First-principles data

- delafossite AgAlO2 (space group R-3m): r2SCAN+D4 lowest optical phonon at the zone centre (negative if imaginary) 94.61 cm⁻¹, mean electronic relative permittivity 5.322, long-wavelength refractive index (mean over directions) 2.307, birefringence (extraordinary less ordinary index) -0.111
- PdTeSe₂ (space group P2/c): r2SCAN formation energy -0.15 eV per atom
- Fd-3m ZrW2(100) on Cmcm La3TaO7(100): r2SCAN+rVV10 shortest distance across 2.03 Å
- Ca₂Ge₂Si (space group C2/m): r2SCAN elastic constant (C11) 81.4 GPa, elastic constant (C12) 31.7 GPa, elastic constant (C13) 30.0 GPa, elastic constant (C22) 88.6 GPa, elastic constant (C23) 37.8 GPa, elastic constant (C33) 100 GPa
- ordered Cd₀.₅Zn₀.₅Te (space group I4̄2d), substitutional lithium on the zinc site (LiZn): DD-RSH-CAM transition level above valence band (+1/0) 0.02 eV, transition level below conduction band (+1/0) 2.29 eV, transition level above valence band (0/-1) 0.05 eV, transition level below conduction band (0/-1) 2.25 eV
- Pd₇Ge₂Te (space group I4/mmm): r2SCAN states at the Fermi level per eV per atom of its element (Pd 4d) 0.21, states at the Fermi level per eV per atom of its element (Ge 4s) 0.069, states at the Fermi level per eV per atom of its element (Ge 4p) 0.28, states at the Fermi level per eV per atom of its element (Te 5s) 0.10, states at the Fermi level per eV per atom of its element (Te 5p) 0.54
- Sc₂Ni₂Cu (space group C2/c): r2SCAN plasma frequency 3.03 eV, rms Fermi velocity 3.02 ×10⁵ m/s, resistivity times mean free path 17.8 ×10⁻¹⁶ Ω m², lowest plasma frequency 2.09 eV, highest plasma frequency 3.96 eV, resistivity times mean free path along best axis 11.4 ×10⁻¹⁶ Ω m²
- LiV₈O₁₂ (space group Cc): r2SCAN+U largest altermagnetic splitting 0.13 eV, mean altermagnetic splitting 0.023 eV, lead of the best altermagnetic order over the best other 2.1 meV per magnetic atom
- AcRuAsH (space group P4/nmm): r2SCAN interband ε2 (3 eV) 9.2, interband ε2 (5 eV) 7.0
- 2H delafossite copper indium oxide: r2SCAN+U highest vibration at Γ, without the longitudinal shift 721 cm⁻¹, share of the strongest infrared line in the strength of all 62 %, strength of the strongest infrared line 1086 km/mol per formula unit, strength per volume of all the infrared lines 31.99 km/mol per Å³, frequency of the strongest infrared line 377 cm⁻¹ [expt.: CuInO2 (3-layer polytype, R-3m): highest zone-centre phonon 678 cm⁻¹ (powder, Raman)]
- antiperovskite Co₃GaN: r2SCAN + SOC spin magnetisation 0.73 T
- Mg(NH₃)₂I₂ (space group C2/m): r2SCAN+rVV10 field gradient Vzz (Mg) -4.10 ×10²¹ V/m², field gradient's asymmetry (Mg) 0.01, quadrupole coupling size (Mg) 19.7 MHz, highest NQR line (Mg) 5.92 MHz, field gradient Vzz (N) -6.10 ×10²¹ V/m², field gradient's asymmetry (N) 0.03
- C₁₉H₁₉NS (space group P2₁): HSE06 calculated least direct gap 4.03 eV, calculated band gap with spin-orbit coupling 3.95 eV
- HoNiAl (space group P-62m), (11-20) surface, no spin: r2SCAN surface energy 1.54 J/m²
- Ga₂SnBi₂ (space group I4/mmm): r2SCAN+rVV10 absorption of a small sphere in water (400 to 700 nm) 6.6 μm²/μm³, absorption of a small sphere in water (700 to 1350 nm) 1.6 μm²/μm³
- beta-diindium triselenide (space group R3̄m): HSE06 calculated band gap 0.35 eV [expt.: band gap 1.42 eV (β, single crystal, extrapolated to 0 K, assuming intrinsic conduction, electrical conductivity)]
- rock-salt chromium monocarbide, under biaxial strain of -1.6% in the (110) plane: LDA net magnetic moment 0.00 μB per atom
- Mg₆TiO₈ (space group Fm3̄m), substitutional fluorine on the oxygen site (FO), Wyckoff position 24e at (0.23, 0, 0): r2SCAN with HSE06 band edges (remark: further charges may be stable) zero phonon line (hole capture at charge 0) 4.65 eV, relaxation energy (hole capture at charge 0) 0.97 eV, mean phonon energy (hole capture at charge 0) 77 meV, lower bound on the Huang Rhys factor (hole capture at charge 0) 12.6, emission peak if radiative (hole capture at charge 0) 3.68 eV
- Fe₂Co₂PtNi (space group P3̄m1), (101̄0) face, 14.0 Å slab: HSE06 work function 3.99 eV
- TiIr (space group Cmmm): RPA@r2SCAN formation energy -0.89 eV per atom
- MgVO3 (space group Cmcm): HISS volume 13.7 Å³ per atom [expt.: MgVO3 (Cmmm): volume 13.88 Å³/atom (diffraction)]
- A-type promethium sesquioxide: r2SCAN isochoric specific heat at 298 K 0.307 J/(g K)
- Fm-3m Fe3Si(111) on P63/mmc InSe(0001): r2SCAN+rVV10 shortest distance across 2.37 Å, interface dipole -1.19 eV
- ZnSnP₂O₇ (space group P1̄): r2SCAN shear modulus 19.2 GPa, Young's modulus 47.8 GPa, Poisson ratio 0.24, density 3.87 g/cm³, hydrostatic bulk modulus 19.4 GPa, universal anisotropy index 8.0